Calculated properties

The (001) surface of wolframite-type InVO4 (P2/c) (ending in O over O and InV) was studied in DFT-r2SCAN, where its E_surf equals 1.1 J/m².
The (011̄2) surface plane of rhombohedral GaLiRb₂F₆ (No. 166) (Rb-terminated, with F beneath, from the bulk band edges) was studied in DFT-HSE06, where its CBM depth below vacuum equals -0.3 eV.
hexagonal PdY₂Ge₃ (No. 191) was studied in DFT-r2SCAN, where its ρλ along the worst axis equals 24.8 ×10⁻¹⁶ Ω m².
triclinic Cu₄S₂Cl₅ (No. 2) was studied in DFT-r2SCAN, where its ΔE_f equals -0.6 eV atom⁻¹.
Within r2SCAN+rVV10, orthorhombic LiNaK₂I₄ (No. 74) is found to have a ΔE_hull of 26 meV atom⁻¹, an energy of cohesion of 2.83 eV atom⁻¹, a mass density of 3.55 g cm⁻³ and a SOC-corrected formation energy of -1.516 eV atom⁻¹.
Within DFT-r2SCAN, tetragonal Ga₄NAs₂Sb (No. 82) is found to have a V/N of 21 Å3/atom.
orthorhombic SnRb₂Te₂ (No. 36) was studied in r2SCAN+rVV10, where its mean Bader charge on rubidium atoms equals 0.78 e, its mean Bader charge on tin atoms equals 0.44 e and its mean Bader charge on tellurium atoms equals -1.00 e.
monoclinic Pt₆Pd₅Hf (No. 10) was studied in DFT-r2SCAN, where its hafnium 5d density of states at the Fermi energy per eV per hafnium atom equals 0.18, its palladium 4d density of states at the Fermi energy per eV per palladium atom equals 1.10 and its platinum 5d density of states at the Fermi energy per eV per platinum atom equals 1.21.
Experimentally, C2ZnN2 (Pn-3m) at ambient pressure has a refractive index of 1.47 (powder, at 589 nm, grain immersion in white light). Within HSE06+BSE, tetragonal C₂ZnN₂ (No. 122) (at 4 GPa) is found to have a lowest direct exciton binding energy of 1.763 eV and a refractive index n at 589 nm with electron-hole interaction of 1.746.
Sr2FeTaO6 (P21/c) was studied in r2SCAN+U, where its mean Bader charge on strontium atoms equals 1.63 e, its mean Bader charge on iron atoms equals 1.96 e, its mean Bader charge on tantalum atoms equals 2.97 e and its mean Bader charge on oxygen atoms equals -1.37 e.
orthorhombic Al₄AgPtY₂ (No. 38) was studied in DFT-r2SCAN, where its number of electrons in occupied 3p states per Al atom equals 2.3 and its mean energy of the filled aluminum 3p states measured from the Fermi level equals -3.04 eV.
Within r2SCAN with HSE06's shift, amorphous Ge19Se81 (remark: a learned potential made the glass) is found to have a n(1550 nm) of 2.485.